Simulation summary

| Crystal | Symmetry | System | Theory | Remark | Result | observed |
|---|---|---|---|---|---|---|
| CaInF₆ | Fm3̄m, #225 | - | DFT-r2SCAN | - | energy above the ground-state hull 191 meV/atom; E_coh per atom 4.03 eV atom⁻¹; DOS at EF 1.12 per eV per atom; γ_band 21.12 mJ/(mol K²); mass density 2.78 g/cm3 | - |
| Ag6Al | R-3 | - | DFT-r2SCAN | - | energy above the ground-state hull 24 meV/atom; E_coh per atom 2.99 eV atom⁻¹; DOS at EF 0.27 per eV per atom; γ_band 4.48 mJ/(mol K²); mass density 9.44 g/cm3 | - |
| Cs3GaSe3 | P21/c | - | r2SCAN+rVV10 | - | constant-volume heat capacity (Cv, 50 K) 103.6 J/(mol K); constant-volume heat capacity (Cv, 100 K) 143.5 J/(mol K); constant-volume heat capacity (Cv, 200 K) 164.5 J/(mol K); constant-volume heat capacity (Cv, 298 K) 170.1 J/(mol K); constant-volume heat capacity (Cv, 600 K) 173.6 J/(mol K); constant-volume heat capacity (Cv, 1000 K) 174.3 J/(mol K) | - |
| ScRh₂Sn | P4/mmm, #123 | - | PBEsol+DMFT | doubtful: the result may owe much to the strain of another method's geometry | γel 4.532 mJ/(mol K²) | - |
| La₂PdGe₃ | Imm2, #44 | - | DFT-r2SCAN | - | energy above the ground-state hull 28 meV/atom; E_coh per atom 4.88 eV atom⁻¹; DOS at EF 0.38 per eV per atom; γ_band 5.34 mJ/(mol K²); mass density 7.18 g/cm3 | - |
| Ba2TiPtO6 | Fm-3m | - | DFT-PBEsol | - | lowest zone-center optical phonon frequency (negative if imaginary) 127.3 1/cm; average linear thermal expansion coefficient at 300 K 8.786 ×10⁻⁶ K⁻¹; Grüneisen γ(300 K) 1.806; Cp(300 K) 205.1 J/(mol K); entropy at 298.15 K 221.0 J/(mol K); signed birefringence (nε − nω) 0.000 | - |
| ScMgRu | Cmcm, #63 | - | DFT-r2SCAN | - | energy above the ground-state hull 36 meV/atom; E_coh per atom 4.35 eV atom⁻¹; DOS at EF 0.45 per eV per atom; γ_band 3.15 mJ/(mol K²); mass density 5.34 g/cm3 | - |
| YNi₂Sb | P6₃/mmc, #194 | - | DFT-r2SCAN | - | energy above the ground-state hull 137 meV/atom; E_coh per atom 4.60 eV atom⁻¹; DOS at EF 0.47 per eV per atom; γ_band 4.44 mJ/(mol K²); mass density 7.80 g/cm3; formation energy per atom including spin-orbit coupling -0.604 eV atom⁻¹ | - |
| NbCoB₂ | Pnma, #62 | - | DFT-r2SCAN | - | S_vib at 50 K 1.6 J/(mol K); S_vib at 100 K 11.6 J/(mol K); S_vib at 200 K 38.8 J/(mol K); S_vib at 298 K 64.0 J/(mol K); S_vib at 600 K 122.0 J/(mol K); S_vib at 1000 K 170.0 J/(mol K) | - |
| CaBe₂P₂ | P3̄m1, #164 | - | PET-OMAD-S (machine-learned potential) | - | lowest zone-center optical phonon frequency (negative if imaginary) 152.4 1/cm; average linear thermal expansion coefficient at 300 K 10.07 ×10⁻⁶ K⁻¹; linear thermal expansivity normal to the c-axis at 300 K 9.895 ×10⁻⁶ K⁻¹; linear thermal expansion coefficient parallel to the c axis at 300 K 10.41 ×10⁻⁶ K⁻¹; Grüneisen γ(300 K) 1.193; Cp(300 K) 101.95 J/(mol K) | - |
| KMgIrCl6 | P-31c | - | r2SCAN+rVV10 | - | S_vib at 50 K 40.5 J/(mol K); S_vib at 100 K 105.3 J/(mol K); S_vib at 200 K 217.8 J/(mol K); S_vib at 298 K 297.0 J/(mol K); S_vib at 600 K 446.4 J/(mol K); S_vib at 1000 K 559.8 J/(mol K) | - |
| AlCr₂VO₆ | R3, #146 | - | r2SCAN+U | - | S_vib at 50 K 2 J/(mol K); S_vib at 100 K 16 J/(mol K); S_vib at 200 K 71 J/(mol K); S_vib at 298 K 131 J/(mol K); S_vib at 600 K 274 J/(mol K); S_vib at 1000 K 393 J/(mol K) | - |
| Tl2CdMoF6 | Fm-3m | - | r2SCAN+U | - | energy above the ground-state hull 111 meV/atom; DOS at EF 0.15 per eV per atom; γ_band 3.6 mJ/(mol K²); mass density 7.01 g/cm3; formation energy per atom including spin-orbit coupling -2.154 eV atom⁻¹ | - |
| Ca2Ni2O5 | P4/mmm | +1.2% biaxial strain in the (110) plane | PBEsol+DMFT | - | γel 23.985 mJ/(mol K²) | - |
| Sr3Ga2O6 | I4/mmm | - | r2SCAN, harmonic | - | edge wavenumber ratio ν_high/ν_low for the first gap in the r2SCAN lattice vibration spectrum (1 in the absence of a gap) 1; zero-point energy (r2SCAN) 54.0 meV/atom; vibrational entropy S_vib at 298 K (r2SCAN) 254 J/(mol K) | - |
| NiSi | Pmmn, #59 | - | DFT-r2SCAN | - | dimensionless electron–phonon coupling (EPC) strength λ 0.21; relative contribution of the three lowest phonon branches to λ 49 %; SC transition temperature (Tc) 0.00 K; anisotropic superconducting transition temperature 0.00 K; electronic specific heat coefficient γ including electron-phonon enhancement 1.4 mJ/(K² mol of formula units); DOS at EF summed over both spin channels 0.25 per eV per atom | NiSi (Pnma): Sommerfeld coefficient = 1.73 mJ/(mol K²) |
| amorphous Se-Te-Ge (34 at.% Te and 18 at.% Ge, balance Se) | - | - | r2SCAN+rVV10 | a learned potential made the glass | vibrational entropy (300 K) 5.35 k_B per atom; ZPE 23.8 meV/atom | - |
| Ba₂MgPt₂Sn₃ | Cm, #8 | - | DFT-r2SCAN | - | energy above the ground-state hull 44 meV/atom; E_coh per atom 4.17 eV atom⁻¹; DOS at EF 0.39 per eV per atom; γ_band 7.28 mJ/(mol K²); mass density 8.00 g/cm3; formation energy per atom including spin-orbit coupling -0.790 eV atom⁻¹ | - |
| Hf₃Co₈Pd | R3m, #160 | - | DFT-r2SCAN | - | energy above the ground-state hull 36 meV/atom; E_coh per atom 5.36 eV atom⁻¹; DOS at EF 0.83 per eV per atom; γ_band 23.6 mJ/(mol K²); mass density 11.56 g/cm3; formation energy per atom including spin-orbit coupling -0.279 eV atom⁻¹ | - |
| wurtzite BeO | P63mc | - | DFT-r2SCAN | - | lowest zone-center optical phonon frequency (negative if imaginary) 338.4 1/cm; linear thermal expansivity normal to the c-axis at 300 K 4.692 ×10⁻⁶ K⁻¹; linear thermal expansion coefficient parallel to the c axis at 300 K 4.312 ×10⁻⁶ K⁻¹; Cp(300 K) 25.76 J/(mol K); entropy at 298.15 K 13.820 J/(mol K) | linear thermal expansion coefficient = 7.8 10⁻⁶/K (in the basal plane, 301 to 747 K), linear thermal expansion coefficient = 6.3 10⁻⁶/K (along c, 301 to 525 K), heat capacity = 25.76 J/(mol K) (300 K), standard entropy = 3.37 cal/(mol K) (bromellite, 298 K) |
| CaV₂O₆ | C2/c, #15 | - | DFT-r2SCAN | - | S_vib at 50 K 20.7 J/(mol K); S_vib at 100 K 56.7 J/(mol K); S_vib at 200 K 129.6 J/(mol K); S_vib at 298 K 189.0 J/(mol K); S_vib at 600 K 318.6 J/(mol K); S_vib at 1000 K 425.7 J/(mol K) | CaV2O6 (C2/m): standard entropy = 179.1 J/(mol K) (single crystal, 298 K) |
| NaAlSi | P4/nmm | - | PET-OMAD-S (machine-learned potential) | - | lowest zone-center optical phonon frequency (negative if imaginary) 123.8 1/cm; average linear thermal expansion coefficient at 300 K 21.15 ×10⁻⁶ K⁻¹; linear thermal expansivity normal to the c-axis at 300 K 17.45 ×10⁻⁶ K⁻¹; linear thermal expansion coefficient parallel to the c axis at 300 K 28.55 ×10⁻⁶ K⁻¹; Grüneisen γ(300 K) 1.293; Cp(300 K) 69.81 J/(mol K) | - |
| Ti₃N | P6₃22, #182 | - | PBEsol+DMFT | - | γel 4.156 mJ/(mol K²) | - |
| Pd₈AuZn₂ | C2/m, #12 | - | DFT-r2SCAN | - | energy above the ground-state hull 4 meV/atom; E_coh per atom 3.84 eV atom⁻¹; DOS at EF 0.69 per eV per atom; γ_band 17.8 mJ/(mol K²); mass density 11.99 g/cm3; formation energy per atom including spin-orbit coupling -0.281 eV atom⁻¹ | - |